{"formula": "ScVPd14", "sg": "P4/mmm, #123", "xc": "r²SCAN", "average volume per atom [A^3/atom]": 15.0}
{"formula": "TaWNbC3", "sg": "P3m1, #156", "xc": "GGA-PBEsol", "average volume per atom [A^3/atom]": 10.7}
{"formula": "wurtz-stannite Ag2CdSiS4", "xc": "r²SCAN", "average volume per atom [A^3/atom]": 22.2}
{"formula": "Rb2SnO2", "sg": "P2_12_12_1, #19", "xc": "r²SCAN", "average volume per atom [A^3/atom]": 24.4, "experimental value": "volume 24.10 Å³/atom (diffraction)"}
{"formula": "Ni3Al5", "sg": "C2/m, #12", "case": "+1.5% biaxial strain in the (001) plane", "xc": "EAM (force field)", "average volume per atom [A^3/atom]": 13.1}
{"formula": "La8GaAl2", "sg": "C2/m", "xc": "r²SCAN", "average volume per atom [A^3/atom]": 31.4}
{"formula": "CeN", "sg": "Fm-3m", "xc": "OFR2", "average volume per atom [A^3/atom]": 15.9, "experimental value": "volume 15.73 Å³/atom (diffraction)"}
{"formula": "Sr2MgIr", "sg": "R3m, #160", "xc": "r²SCAN+rVV10", "average volume per atom [A^3/atom]": 34.2}
{"formula": "CdSiO3", "sg": "Ibam, #72", "xc": "r²SCAN", "average volume per atom [A^3/atom]": 13.4, "experimental value": "CdSiO3 (P21/c): volume 12.62 Å³/atom (293 K, diffraction)"}
{"formula": "SrNi2Si2", "sg": "I4/mmm", "case": "-3.6% biaxial strain in the (001) plane", "xc": "r²SCAN", "average volume per atom [A^3/atom]": 16.4}
{"formula": "KGdNb6Cl18", "sg": "R3, #146", "xc": "r²SCAN+rVV10", "average volume per atom [A^3/atom]": 24.2}
{"formula": "RbAgS", "sg": "P6_3/mmc, #194", "xc": "r²SCAN", "average volume per atom [A^3/atom]": 27.0}
{"formula": "Sc3Se2S2", "sg": "C2/m, #12", "xc": "r²SCAN", "average volume per atom [A^3/atom]": 21.3}
{"formula": "HfSn2S5Se", "sg": "Cm", "case": "at 1.5 GPa", "xc": "r²SCAN+rVV10", "average volume per atom [A^3/atom]": 22.5}
{"formula": "BaSrCa2O2Te2", "sg": "P3m1, #156", "xc": "r²SCAN+D4", "average volume per atom [A^3/atom]": 29.3}
{"formula": "V3PdSb4", "sg": "Cmcm, #63", "xc": "r²SCAN", "average volume per atom [A^3/atom]": 20.9}